Computed values

| formula | space group | system | measured | theory | remark | result |
|---|---|---|---|---|---|---|
| SrGa2(P2O7)2 | P-1 | (001) surface, ending in half a plane of Ga over O, from the bulk band edges | - | HSE | - | surface ionization potential (IP) 9.03 eV |
| orthorhombic ZrTi2O2 (010) surface | Cmmm | - | - | r²SCAN | - | E_vac − EF 3.85 eV |
| zircon-type HfSiO4 | - | Fe hopping between interstitial positions, triply positive, unpaired electrons: 5 | - | RPA+ on HSE06's orbitals | this method missed its lab check | ΔEm ([0 0 1] direction) 0.43 eV |
| triclinic MgAl14O18(NO3)2(OH)6 | P-1 | - | - | r²SCAN+rVV10 | - | incompressibility 103 GPa |
| Heusler Fe2TiSn | Fm-3m | - | volume 13.96 Å³/atom (diffraction) | r²SCAN | - | volume per atom 14.4 A^3/atom |
| rhombohedral HfTe2 | R-3m | - | - | rev-vdW-DF2 | - | magnetic moment 0.00 μB/atom |
| phenacite-type Zn2GeO4 | - | absolute temperature 600 K | - | r²SCAN | - | κL ∥ a (within one 100 nm grain) 1.7 W m⁻¹ K⁻¹; intragrain lattice thermal conductivity along b for a grain size of 100 nm 1.7 W m⁻¹ K⁻¹; c-axis κph within one 100 nm crystallite 2.9 W m⁻¹ K⁻¹ |
| tetragonal Ta2Cu | I4/mmm | cell parameters taken from Ta2Pt | - | EAM (force field) | doubtful: it relaxed to a cell whose proportions differ from the given one's by over 8% | min. optical phonon freq. at Γ (imag. as negative) 58.55 cm^-1 |